DFT results

| formula | symmetry | case | theory | result | lab value |
|---|---|---|---|---|---|
| MoV₄TiSi₂ | #115 | - | r2SCAN | modulus of rigidity 85 GPa; modulus of elasticity 225 GPa | - |
| SnO₂ | #60 | - | r2SCAN | modulus of rigidity 96.3 GPa; modulus of elasticity 248 GPa; ν 0.29; volumetric mass density 6.95 g/cm3; bulk modulus of elasticity 194 GPa; universal anisotropy index A^U 0.63 | SnO2 (P42/mnm): Young's modulus 262 GPa (single crystal, Voigt-Reuss-Hill average of ultrasonic elastic constants), Poisson's ratio 0.29 (298 K), density 7 g/cm³ (288 to 298 K), bulk modulus 212.3 GPa (single crystal, 298 K, ultrasonic pulse superposition); SnO2 (rutile, P42/mnm): shear modulus 101.8 GPa |
| AlGaFe₂Mn₂W₂ | #115 | - | r2SCAN | modulus of rigidity 101 GPa; modulus of elasticity 251 GPa; ν 0.24; volumetric mass density 10.8 g/cm3; bulk modulus of elasticity 164 GPa; universal anisotropy index A^U 0.79 | - |
| V₂Tm₂O₇ | #227 | - | r2SCAN+U | modulus of rigidity 105 GPa; modulus of elasticity 272 GPa; ν 0.29; volumetric mass density 7.55 g/cm3; bulk modulus of elasticity 220 GPa; universal anisotropy index A^U 0.14 | - |
| Sr2Pd2Zn3 | C2/m | - | r2SCAN | modulus of rigidity 24.4 GPa; modulus of elasticity 64.1 GPa; ν 0.32; volumetric mass density 6.36 g/cm3; bulk modulus of elasticity 56.6 GPa; universal anisotropy index A^U 1.3 | - |
| NaLaCo2O5 | Pnma | - | r2SCAN+U | modulus of rigidity 64 GPa; modulus of elasticity 170 GPa | - |
| Cs2HgSnTe4 | C2/c | - | r2SCAN+rVV10 | modulus of rigidity 5 GPa; modulus of elasticity 15 GPa | - |
| In₂TeS₄ | #87 | - | r2SCAN+rVV10 | modulus of rigidity 18.4 GPa; modulus of elasticity 44.9 GPa; ν 0.22; volumetric mass density 4.51 g/cm3; bulk modulus of elasticity 25.4 GPa; universal anisotropy index A^U 1.3 | - |
| MnNa₆Se₄ | #186 | - | r2SCAN+rVV10 | modulus of rigidity 11.9 GPa; modulus of elasticity 31.4 GPa; ν 0.32; volumetric mass density 3.15 g/cm3; bulk modulus of elasticity 28.9 GPa; universal anisotropy index A^U 0.09 | - |
| C₈H₈O₄Zn | #2 | - | r2SCAN+rVV10 | modulus of rigidity 9.7 GPa; modulus of elasticity 24.5 GPa; ν 0.27; volumetric mass density 1.98 g/cm3; bulk modulus of elasticity 15.7 GPa; universal anisotropy index A^U 1.9 | - |
| Al₂Zn₂Hg | #71 | - | r2SCAN+rVV10 | modulus of rigidity 11 GPa; modulus of elasticity 31 GPa | - |
| KI₂F₁₂H | #140 | - | r2SCAN | modulus of rigidity 7.2 GPa; modulus of elasticity 19.3 GPa; ν 0.34; volumetric mass density 3.40 g/cm3; bulk modulus of elasticity 19.7 GPa; universal anisotropy index A^U 0.16 | - |
| C14 Laves phase Tc₂Th | - | non-spin-polarized | r2SCAN | modulus of rigidity 10.8 GPa; modulus of elasticity 31.7 GPa | - |
| pyrite-type RhTe₂ | - | - | r2SCAN | modulus of rigidity 55.2 GPa; modulus of elasticity 140 GPa; ν 0.27; volumetric mass density 8.66 g/cm3; bulk modulus of elasticity 103 GPa; universal anisotropy index A^U 0.19 | density 8.89 g/cm³ (pyrite, polycrystal, X-ray density from lattice parameter) |
| Ti₃Hf₂Ge₄ | #62 | - | r2SCAN+rVV10 | modulus of rigidity 98 GPa; modulus of elasticity 242 GPa | - |
| Ag₄P₂S₇ | #15 | - | r2SCAN | modulus of rigidity 14.5 GPa; modulus of elasticity 38.2 GPa; ν 0.32; volumetric mass density 4.28 g/cm3; bulk modulus of elasticity 33.1 GPa; universal anisotropy index A^U 0.58 | density 4.36 g/cm³ (monoclinic, X-ray density, X-ray diffraction) |
| tetragonal Mo₂N | - | - | r2SCAN+rVV10 | modulus of rigidity 99 GPa; modulus of elasticity 270 GPa | Mo2N (fcc, Fm-3m): Young's modulus 401 GPa (film, nanoindentation) |
| NaAlSiO4 | P21/m | - | r2SCAN | modulus of rigidity 55.9 GPa; modulus of elasticity 144 GPa | NaAlSiO4 (nepheline, P63): shear modulus 31.2 GPa (natural mineral, Vishnevya Mts), Young's modulus 70.1 GPa (natural mineral, Southeast Tuva) |
| LaY3 | Cmmm | - | r2SCAN | modulus of rigidity 21.1 GPa; modulus of elasticity 50.8 GPa; ν 0.21; volumetric mass density 4.89 g/cm3; bulk modulus of elasticity 28.7 GPa; universal anisotropy index A^U 1.8 | - |
| Ru₂ScY₂ | #15 | - | PBEsol | modulus of rigidity 34 GPa; modulus of elasticity 91 GPa | - |
| alphaII-VO₅P | - | - | r2SCAN+rVV10 | modulus of rigidity 52.0 GPa; modulus of elasticity 119 GPa; ν 0.15; volumetric mass density 3.51 g/cm3; bulk modulus of elasticity 45.1 GPa; universal anisotropy index A^U 2.2 | - |
| Tc₄Re₅Ge | #38 | - | r2SCAN | modulus of rigidity 116 GPa; modulus of elasticity 311 GPa | - |
| Al₃GaO₆ | #146 | - | r2SCAN+U | modulus of rigidity 146 GPa; modulus of elasticity 367 GPa | - |
| SnGe₃Te₄ | #160 | - | r2SCAN+rVV10 | modulus of rigidity 24 GPa; modulus of elasticity 59 GPa | SnGe3Te4 (alloy, R3m): shear modulus 16.5 GPa (resonant ultrasound spectroscopy at room temperature), Young's modulus 42.9 GPa (resonant ultrasound spectroscopy at room temperature) |
| SnCr₅ | #12 | - | r2SCAN | modulus of rigidity 63 GPa; modulus of elasticity 153 GPa | - |
| CaBaCs₂H₆ | #225 | - | r2SCAN | modulus of rigidity 14 GPa; modulus of elasticity 33 GPa | - |
| CdHgTe₂ | #8 | - | r2SCAN+rVV10 | modulus of rigidity 13.4 GPa; modulus of elasticity 36.5 GPa; ν 0.36; volumetric mass density 6.80 g/cm3; bulk modulus of elasticity 43.0 GPa; universal anisotropy index A^U 1.2 | - |
| Nb3Se2 | I4/mmm | - | r2SCAN+D4 | modulus of rigidity 42 GPa; modulus of elasticity 106 GPa | - |
| GaMg₂SrSi | #107 | - | r2SCAN | modulus of rigidity 42.0 GPa; modulus of elasticity 98.9 GPa; ν 0.18; volumetric mass density 3.35 g/cm3; bulk modulus of elasticity 50.9 GPa; universal anisotropy index A^U 0.14 | - |
| SnCa₂S₄ | #65 | - | r2SCAN+rVV10 | modulus of rigidity 31 GPa; modulus of elasticity 76 GPa | - |
| YNiGe | Pnma | - | r2SCAN | modulus of rigidity 63.4 GPa; modulus of elasticity 160 GPa; ν 0.26; volumetric mass density 6.91 g/cm3; bulk modulus of elasticity 111 GPa; universal anisotropy index A^U 0.23 | - |
| IrNiZrSc | #216 | - | r2SCAN | modulus of rigidity 48.5 GPa; modulus of elasticity 132 GPa; ν 0.36; volumetric mass density 9.61 g/cm3; bulk modulus of elasticity 158 GPa; universal anisotropy index A^U 0.61 | - |